Computed values

We ran HSE06+BSE on Rb2TeO2F4 in I4/m and found that its lowest direct exciton binding energy is 3.186 eV and its lowest dipole-allowed exciton energy is 2.739 eV.
We ran r2SCAN + spin-orbit coupling on Sr₃BiAs in Pmmn, No. 59 (remark: The undoped crystal's own electrons and holes change the coefficient by 10 μV/K or more up to 10¹⁹ per cm³ at 900 K, and the second set's often at heavier doping and lower temperature too. Those values hang on the gap, and on giving electrons and holes the same relaxation time. r2SCAN usually makes a gap too narrow. HSE06 gives these bands a gap of 0.89 eV) and found that its undoped electrical conductivity over relaxation time along the a axis at 600 K is 0.0018 ×10¹⁸ per Ω m s, its undoped electrical conductivity over relaxation time along the a axis at 900 K is 0.048 ×10¹⁸ per Ω m s, its undoped conductivity σ along lattice vector b divided by scattering time τ at 600 K is 0.0016 ×10¹⁸ per Ω m s, its undoped conductivity σ along lattice vector b divided by scattering time τ at 900 K is 0.039 ×10¹⁸ per Ω m s, its σc/τ (undoped, 600 K) is 0.0011 ×10¹⁸ per Ω m s and its σc/τ (undoped, 900 K) is 0.038 ×10¹⁸ per Ω m s.
We ran r2SCAN+D3(BJ) on a sheet of SiTe₂ in P2₁/c, No. 14 (1 layer thick) and found that its cleavage energy is 0.26 J/m².
When Pr₃Si₆N₁₁ in P4bm, No. 100 is calculated with r²SCAN, the mean LO phonon frequency ωLO is 70 meV.
When holes in SnGeO₃ in P2₁/c, No. 14 is calculated with HSE06 + spin-orbit coupling, the thermoelectric power (TEP) at 600 K with doping of 1e+18 per cubic centimetre is 659 uV/K, the thermoelectric power (TEP) at 600 K with doping of 1e+19 per cubic centimetre is 461 uV/K, the thermoelectric power (TEP) at 600 K with doping of 1e+20 per cubic centimetre is 266 uV/K and the thermoelectric power (TEP) at 600 K with doping of 1e+21 per cubic centimetre is 91 uV/K.
We ran r²SCAN on LaNb2Al4 in I4/mmm and found that its C33 is 154.4 GPa, its C44 is 46.10 GPa, its isotropic Poisson ratio (VRH) is 0.266, its speed of sound (longitudinal, polycrystalline) is 5.876 km/s, its speed of sound (shear waves, polycrystal) is 3.321 km/s and its ΘD (elastic) is 409.2 K.
Measurements on Sr2IrO4 (I41/acd) find a bulk modulus of 162 GPa (20 K, synchrotron powder XRD in a diamond anvil cell with helium). We ran r²SCAN on Sr2IrO4 in I41/acd (remark: In frozen waves, with the same functional and other k-points, the mode nearest to the one at 633 cm⁻¹ lies at 658, so that frequency is doubtful) and found that its rate of change of the top mode's frequency with pressure is 9.1 cm-1/GPa, its mode Grüneisen parameter γ of the highest optical phonon is 1.84, its minimum phonon Gruneisen parameter with a low-frequency cutoff of 50 cm-1 is -0.2 and its K0 is 143 GPa.
We ran r²SCAN on ScMgNi₅ in R3, No. 146 and found that its theoretical density is 6.73 g/cm3, its formation energy with respect to competing phases is 29 meV per atom, its cohesive energy Ec is 4.44 eV atom⁻¹ and its electronic DOS g(EF) is 0.75 per eV per atom.
We ran r²SCAN on Tl₂Sr(SeO₄)₂ in R3̄m, No. 166 and found that its formation energy per atom is -1.35 eV atom⁻¹.
When LaIn4SnS8 in R3m is calculated with r2SCAN+rVV10, the V/N is 26.0 Å³ per atom.
Experimentally, Au2Al (phase not stated) has a band gap of 0 eV (metallic, no gap). When Au2Al in Cmmm is calculated with HSE06, the computed VBM–CBM gap is 0.00 eV.
When a substitutional nitrogen impurity at the oxygen site neighboring a substitutional sodium impurity at the copper site in cuprite (Cu₂O) is calculated with HSE06, the pairing energy (EF at the VBM, positive if bound) is -0.38 eV, the pairing energy (EF at midgap, positive if bound) is -0.73 eV, the pairing energy (EF at the CBM, positive if bound) is -0.89 eV and the pairing energy (neutral pair from neutral constituents, positive if bound) is -0.33 eV.
When Ga₄SnSb₂Se in I4̄2m, No. 121 is calculated with GW (G₀W₀@r2SCAN), the computed VBM–CBM gap is 0.61 eV.
When RbFeIrAs₂ in I4̄m2, No. 119 is calculated with r²SCAN, the mean net atomic charge of Rb from Bader analysis is 0.78 e, the mean net atomic charge of Fe from Bader analysis is 0.61 e, the mean net atomic charge of Ir from Bader analysis is -0.57 e and the mean net atomic charge of As from Bader analysis is -0.41 e.
When R-3m SrNiF6(11-20) on R-3m NaYS2(0001) is calculated with r2SCAN+rVV10, the work per unit area to separate the interface into two free surfaces is 0.854 J/m², the minimum atom–atom distance between film and substrate is 2.18 angstrom and the interface dipole is 3.91 eV.
When Sc₈CO₃S₃ in R3̄m, No. 166 is calculated with r²SCAN, the EFG tensor eigenvalue Vzz for S is 2.51 ×10²¹ V/m², the ηQ(S) is 0.97, the magnitude of the S quadrupole coupling constant is 4.22 MHz and the frequency of the uppermost S NQR line is 2.42 MHz.
When ordered Sn₀.₁₈₇₅Si₀.₈₁₂₅ in R3m, No. 160 is calculated with PBEsol, the V/N is 22.5 Å³ per atom.
When full-Heusler NbFe2Ga in Fm-3m is calculated with PBEsol (remark: without LO-TO splitting), the maximum zone-center phonon frequency (no LO-TO splitting) is 280 cm-1.
When La2TaON3 in Immm is calculated with r2SCAN shifted to the HSE06 gap, the long-wavelength limit of the optical refractive index n∞ is 2.84, the ion-clamped dielectric constant is 8.05, the refractive index n (λ = 589 nm) is 3.25, the optical anisotropy Δn in the long-wavelength limit is 0.337, the double refraction for 589 nm light is 0.703 and the direct optical absorption onset E_onset at 1 μm⁻¹ is 1.91 eV.
When Zn₀.₆₃Ga₀.₂₂Si₀.₁₅O₁.₂₆ glass is calculated with r2SCAN+rVV10 (remark: a learned potential made the glass), the density (d) is 4.843 g/cm3, the tensile modulus is 90.079 GPa, the average cation coordination number is 4.217, the average bond length is 1.910 angstrom and the per-atom formation energy is -1.944 eV atom⁻¹.
We ran r²SCAN on Ca2Au3Bi in P6/mmm and found that its ρλ figure of merit along the worst transport axis is 22.6 ×10⁻¹⁶ Ω m².
When ZnScInS4 in Imma (at 600 K) is calculated with r²SCAN, the cutoff frequency for 50% of the phonon heat transport is 37 cm-1 and the cutoff frequency for 90% of the phonon heat transport is 125 cm-1.
We ran r²SCAN on CrCoRh2 in I4/mmm and found that its ρλ figure of merit along the worst transport axis is 7.59 ×10⁻¹⁶ Ω m² and its spin polarization P of the electric current is -21 %.
We ran r²SCAN on CaMgO2 in Pmmn (+0.8% biaxial strain in the (001) plane) and found that its total (electronic + ionic) dielectric constant is 63.3.
We ran r²SCAN on CaInAl in Pnma, No. 62 and found that its ħω_p (intraband, unscreened) is 3.39 eV, its minimum unscreened plasma energy over polarizations is 2.60 eV, its lowest bulk plasmon energy is 12.06 eV, its total solar absorptance of an opaque surface is 42 %, its daylight transmittance of a 10 nm film is 15 % and its hyperbolic bandwidth is 0.00 eV.
When Hf5NbSi4 in P4/m is calculated with r²SCAN, the volume-normalized absorption cross section of a small nanosphere in water (400–700 nm) is 13 μm²/μm³ and the volume-normalized absorption cross section of a small nanosphere in water (700–1350 nm) is 5.7 μm²/μm³.
We ran RPA@r2SCAN on 2H-AuAlO₂ in P6₃/mmc, No. 194 and found that its formation energy per atom is -1.81 eV atom⁻¹.
When Bi₄MnS₇ in C2/m, No. 12 is calculated with r²SCAN, the dE_g/dP is -31.5 meV/GPa, the computed band gap volume deformation potential is 1.15 eV, the logarithmic derivative of the magnetic moment with respect to volume is 0.06 and the bulk modulus of elasticity is 36.6 GPa.
We ran r2SCAN+rVV10 on HfSn₄S₄Se₆ in P3m1, No. 156 ((0001) biaxial strain, ε = +2%) and found that its V/N is 25.4 Å³ per atom.
We ran HSE06 on Ba₆BiSb₂As in P2₁/c, No. 14 and found that its computed VBM–CBM gap is 1.19 eV.
When IrPtZn₂ in P4/mmm, No. 123 is calculated with r²SCAN, the partial DOS of Ir 5d states at EF per eV and Ir atom is 0.40, the partial DOS of Pt 5d states at EF per eV and Pt atom is 0.21 and the partial DOS of Zn 3d states at EF per eV and Zn atom is 0.014.
When Ba₃CuAg in C2/m, No. 12 is calculated with r2SCAN+rVV10, the mean net atomic charge of Ba from Bader analysis is 0.78 e, the mean net atomic charge of Cu from Bader analysis is -0.98 e and the mean net atomic charge of Ag from Bader analysis is -1.33 e.